First-principles data

Formula  Symmetry  System  observed  Method  Remark  Result
ScHf$_{2}$NiIr$_{2}$Al$_{3}$  Amm2, no. 38  (011) facet, top layer Al, then HfNiAl, Al and Ir  -  DFT-r2SCAN  -  E$_{vac}$ − E$_{F}$ 4.1 eV
ZrPt$_{2}$Sn$_{3}$  Pn$\bar{3}$m, no. 224  -  -  r²SCAN+rVV10  -  ρ 10.62 g/cc; energy relative to competing phases 95 meV per atom; cohesive energy (E$_{coh}$) 5.48 eV atom⁻¹; D(E$_{F}$) 0.12 per eV per atom
HfZrVS$_{6}$  P312, no. 149  -  -  r²SCAN+D3(BJ)  -  net spin moment 0.1 μ_B/atom
In$_{2}$SnSe  I$\bar{4}$2d, no. 122  -  -  Boltzmann equation in r²SCAN+rVV10  -  proportion of κ$_{L}$ due to wave-like phonon tunnelling at 300 K (Boltzmann equation, r2SCAN) 2.82 %; ⟨Γ/ω⟩ (phonon BTE, r2SCAN, 300 K) 2.09 %
Lu2Ti1.8Sn0.2O7  Fd-3m  random alloy  -  DFT-HSE06  The cell didn't keep the structure that is given, since the atoms of one kind of site moved 0.20 Å together, so its values are those of a distorted form  calculated band gap with SOC 4.56 eV; calculated smallest direct gap 4.66 eV
CePuAl$_{4}$  F$\bar{4}$3m, no. 216  -  -  DFT-r2SCAN  -  imaginary part of the dielectric constant due to interband transitions at 0.5 eV 75; imaginary part of the dielectric constant due to interband transitions at 0.75 eV 72; imaginary part of the dielectric constant due to interband transitions at 1 eV 53; imaginary part of the dielectric constant due to interband transitions at 1.25 eV 34; imaginary part of the dielectric constant due to interband transitions at 1.5 eV 25; imaginary part of the dielectric constant due to interband transitions at 2 eV 23
Cs$_{2}$Tl$_{2}$TeSe$_{2}$  C2/m, no. 12  -  -  r²SCAN+rVV10  -  formation energy relative to the convex hull 65 meV per atom; cohesive energy (E$_{coh}$) 2.82 eV atom⁻¹; ρ 5.54 g/cc; formation energy with SOC -0.779 eV atom⁻¹
α-Sn  Fd$\bar{3}$m, no. 227  -  Debye temperature 210 K (gray, calorimetric, low-temperature limit); Sn (I41/amd): Poisson's ratio 0.33 (293 K, annealed), Vickers hardness 7 kgf/mm² (microhardness), longitudinal speed of sound 3.32 km/s (polycrystal, 295 K), transverse speed of sound 1.67 km/s (298 K)  DFT-PBEsol  -  Hill-averaged Poisson ratio 0.275; estimated Vickers hardness (empirical correlation) 3.346 GPa; longitudinal sound speed in the polycrystalline material 3.558 km/s; polycrystalline shear wave velocity 1.981 km/s; Debye characteristic temperature from elastic data 201.0 K
InGa$_{7}$Sb$_{8}$  F$\bar{4}$3m, no. 216  -  -  r²SCAN+rVV10  -  α$_{V}$/3 at 300 K 6.6 10⁻⁶/K; average linear CTE (300–1000 K) 7.0 10⁻⁶/K; full-QHA average linear expansion coefficient α at 300 K 6.8 10⁻⁶/K; Grüneisen parameter γ at 300 K 0.78; thermal pressure coefficient at 300 K 1.1 MPa/K; ZPE-induced relative change in equilibrium volume 0.32 % of volume
Ra$_{4}$SbP$_{3}$H$_{4}$  R3m, no. 160  -  -  DFT-r2SCAN  doubtful  average high-frequency dielectric constant 5.911; n$_{avg}$ (long-wavelength limit, mean over directions) 2.431
beta-TeO$_{3}$  -  Sb atom occupying a Te lattice site  -  r²SCAN with HSE06 band edges  further charges may be stable  zero-phonon line for electron capture in charge state 0 1.90 eV; Franck-Condon shift d$_{FC}$ for capture of an electron by a center of charge 0 1.03 eV; average phonon energy for electron capture in charge state 0 55 meV; lower bound on the Huang–Rhys factor S for electron capture in charge state 0 18.6; classical energy barrier to non-radiative electron capture by the defect in charge state 0 0.18 eV; peak emission energy E$_{em}$ for electron capture at charge 0 (if radiative) 0.87 eV
Ca$_{3}$Rh$_{3}$Zn$_{8}$  Immm, no. 71  -  -  DFT-r2SCAN  -  real relative permittivity (n² − k²) at 633 nm -10; imaginary dielectric function ε$_{2}$(633 nm) 18